First-principles data

orthorhombic LaRhSi2 in Cmcm
functional: linear response in PBEsol
electron-phonon coupling strength: 0.63

tetragonal Hf3Te2 in I4/mmm
functional: linear response in PBEsol
electron-phonon coupling strength: 0.39

hexagonal La2Cu2I in P-6m2
functional: linear response in PBEsol
electron-phonon coupling strength: 0.54

orthorhombic ScNb2As in Cmcm
functional: linear response in PBEsol
electron-phonon coupling strength: 0.33

trigonal Sr3Al4Si2 in P-3m1
functional: linear response in PBEsol
electron-phonon coupling strength: 0.56

Sc3BSb in Pm-3m
functional: linear response in PBEsol
electron-phonon coupling strength: 0.23

cubic Mo3Re in Fm-3m
functional: linear response in PBEsol
electron-phonon coupling strength: 1.00
observed: Mo0.75Re0.25 (alloy, Im-3m): electron–phonon coupling constant = 0.742 (by McMillan's formula, McMillan formula)

KNa2 in P63/mmc
functional: linear response in PBEsol
electron-phonon coupling strength: 0.18

trigonal ordered IrTe1.75Se0.25 in P3m1
functional: linear response in PBEsol
electron-phonon coupling strength: 0.86

cubic SrYTl2 in Fm-3m
functional: linear response in PBEsol
electron-phonon coupling strength: 0.51

Tc2OsC in P-6m2
functional: linear response in r2SCAN
electron-phonon coupling strength: 0.40

LuRh3B2 in P6/mmm
functional: linear response in PBEsol
electron-phonon coupling strength: 0.72